According to r²SCAN, BaSn2Bi (P4/mmm) has a ρ_calc of 7.59 g/cm3, an E_hull (compound itself excluded from the hull) of 161 meV atom⁻¹, an energy of cohesion of 3.11 eV/atom and a density of states at the Fermi level of 0.66 per eV per atom.

According to GGA-PBE, zinc-blende GaAs (F-43m) (-1% biaxial strain in the (001) plane) (remark: doubtful: the gap is so narrow that the bands may be crossed or inverted) has a computed minimum vertical band gap of 0.119 eV. Experimentally, unstrained GaAs (zincblende, F-43m) has a band gap of 1.42 eV (300 K, spectroscopic ellipsometry).